Reported measurements

According to lab measurements, ZrSi (Pnma, 8 atoms per cell, diffraction) has a unit cell volume of 139.3 Å³.